DFT-HSE06 run on triclinic ordered Ta0.25Nb0.75P2 [P1], (001) in-plane biaxial strain of +2.4% finished: calculated band gap E_g = 0.0 eV
DFT-r2SCAN run on tetragonal Pd4Bi3 [I4/mmm] finished: lightness (L*) = 82, CIE a* = 2, CIELAB b* = 8, C* value in CIELAB color space = 9
r²SCAN with HSE06's shift run on amorphous Al77Si17Ca6 oxide (remark: a learned potential made the glass) finished: calculated E_Tauc = 5.747 eV, n (λ = 633 nm) = 1.641
DFT-r2SCAN run on tetragonal Hf4RhCu [P4/mmm] finished: real permittivity ε′ at 633 nm = 3.6, imaginary relative permittivity (2nk) at 633 nm = 21
DFT-r2SCAN run on TiV5W4 [P4/mmm] finished: Ti-site μ_spin magnitude (incl. SOC) = 0.20 μB, total spin moment (SOC included) = 2.06 μB per formula unit
r²SCAN+rVV10 run on triclinic C5H5CoN5O3(100) [P-1], outermost layer a half layer of H, subsurface a half layer of N, C, H, C, a half layer of C, H, C, N, O, C, a half layer of N, a half layer of H and N, from the bulk band edges finished: surface ionization energy = 5.2 eV
PBE0 run on monoclinic Ca4Mg2As2BiSb [Cm], -0.5% [001] uniaxial strain finished: calculated band gap E_g = 2.3 eV
DFT-r2SCAN run on Chevrel-phase Mo3S4 finished: ħω_p = 1.67 eV, √⟨v_F²⟩ = 1.88 ×10⁵ m/s, product of electrical resistivity ρ and carrier mean free path λ = 36.9 ×10⁻¹⁶ Ω m², minimum plasma energy ħω_p = 1.63 eV, Drude plasma energy (maximum over directions) = 1.69 eV, ρλ along the most favorable axis = 33.5 ×10⁻¹⁶ Ω m²
DFT-r2SCAN run on trigonal YNiIO6 [P312] finished: Ni-site μ_spin magnitude (incl. SOC) = 1.65 μB
r²SCAN+rVV10 run on cubic ordered Mg0.75Hg0.25Se [P-43m], absolute temperature 300 K finished: frequency ω at which the normalized cumulative κ_L reaches 50% = 60 cm⁻¹, frequency ω at which the normalized cumulative κ_L reaches 90% = 98 cm⁻¹
DFT-r2SCAN run on tetragonal YSn3 [I4/mmm] finished: lightness (L*) = 88, CIE a* = 0.00, CIELAB b* = 1, C* value in CIELAB color space = 1
DFT-r2SCAN run on Y2ScRhPd2Sn3 [Amm2] finished: reflectivity at 450 nm = 47 %, reflectivity at 550 nm = 49 %, reflectivity at 633 nm = 48 %, reflectivity at 650 nm = 47 %
r²SCAN+U+rVV10 run on RbBiMn2Cl8 [P-1] finished: effective hole mass along a direction tilted 26° from the normal to the b–c plane = 15 m_0, m_h* (17° from b) = 24 m_0, hole eff. mass (18° from [1−11]) = 50 m_0
LC-ωPBE run on anti-Ruddlesden-Popper Ca4Sb2O [I4/mmm] finished: mean atomic volume = 25 Å3/atom [experiment: volume 25.53 Å³/atom (diffraction)]
DFT-r2SCAN run on orthorhombic GaHf2O4 [Imm2] finished: enthalpy of formation = -3.2 eV per atom
DFT-r2SCAN run on orthorhombic TiNiRhCu [Pmmm] finished: magnitude of the Ni quadrupole coupling constant = 14.3 MHz, highest Ni NQR frequency = 7.89 MHz, Rh-site V_zz = -11.0 ×10²¹ V/m², η of the EFG at Rh = 0.09, Cu-site V_zz = 2.78 ×10²¹ V/m², η of the EFG at Cu = 0.68
SevenNet-0 (machine-learned potential) run on TaTiCo6 [Pmm2] (remark: doubtful: it relaxed to a cell whose proportions differ from the given one's by over 8%) finished: mean atomic volume = 12 Å3/atom
DFT-HSE06 run on ilmenite-type zinc metastannate [R-3], XPS O 1s signal finished: E_B measured from E_VBM = 526.62 eV
r²SCAN+rVV10 run on tetragonal PrNi2Sn2(103) [I4/mmm], NSP calculation finished: WF = 4.2 eV
DFT-PBEsol run on monoclinic CaIrPtSiGe [P21/m], 2/2 superlattice finished: enthalpy of formation = -0.9 eV per atom
r²SCAN+rVV10 run on orthorhombic HfGeSe3 [Pnma] finished: total magnetic moment per atom = 0.0 μB/atom
HSE06+SOC run on rhombohedral ScSiSe3 [R-3], p-type carriers finished: 900 K Seebeck coefficient when doped to 1e+18 carriers per cubic centimeter = 786 uV/K, 900 K Seebeck coefficient when doped to 1e+19 carriers per cubic centimeter = 588 uV/K, 900 K Seebeck coefficient when doped to 1e+20 carriers per cubic centimeter = 389 uV/K, 900 K Seebeck coefficient when doped to 1e+21 carriers per cubic centimeter = 190 uV/K
r²SCAN+U run on monoclinic Ni3V(PO4)4 [Pm] finished: total magnetic moment per atom = 0.2 μB/atom
DFT-r2SCAN run on tetragonal SrNp2N4 [I41/amd] finished: local magnetic moment on Np = 1.77 μB, local magnetic moment on N = -0.13 μB
DFT-r2SCAN run on orthorhombic Ba2Rh5Ga4 [Fmmm] finished: enthalpy of formation = -0.7 eV per atom
r²SCAN+rVV10 run on SiC(100) (F-43m)/tetragonal Cu2CdSiTe4(001) interface finished: separation work = 2.24 J/m^2, shortest film–substrate distance = 2.03 Å, interfacial dipole shift = 2.28 eV
r²SCAN+rVV10 run on tetragonal RbMnAs [P4/nmm], absolute temperature 300 K finished: lattice contribution to the thermal conductivity = 4.2 W/mK, isotopically pure κ_ph = 4.3 W/mK, lattice thermal conductivity at a crystallite size of 100 nm = 3.0 W/mK, lattice component of thermal diffusivity = 2.8 mm²/s, isochoric volumetric heat capacity = 1.53 MJ/(m³ K), specific-heat-weighted anharmonic phonon linewidth in percent of frequency = 1.2
SevenNet-l3i5 (machine-learned potential) run on LaPtGa [P63/mmc] finished: bulk modulus K = 80 GPa
DFT-PBEsol run on orthorhombic V2Ru5Ir [Amm2] finished: wavenumber of the lowest-lying optical phonon at the Brillouin zone centre (negative if imaginary) = -75.25 cm⁻¹
PBE0 run on cubic calcium fluoride [Fm-3m], V(Ca)–F(i) center finished: pairing energy (isolated defects minus complex) for V(Ca)′ + F(i)^{×} ⇌ (V(Ca)-F(i))′ = 1.26 eV, pairing energy (isolated defects minus complex) for V(Ca)′′ + F(i)^{×} ⇌ (V(Ca)-F(i))′′ = 0.42 eV
DFT-r2SCAN run on hexagonal NaBaNiH3 [P63/mmc] finished: energy above hull (E_hull) = 43 meV/atom, cohesive energy E_c = 2.83 eV per atom, density ρ = 4.26 g cm⁻³
DFT-PBEsol run on rhombohedral ordered TiPdGe0.5Si0.5 [R3m], under biaxial strain of +2.4% in the (0001) plane, other dimensions fixed finished: wavenumber of the lowest-lying optical phonon at the Brillouin zone centre (negative if imaginary) = 60.50 cm⁻¹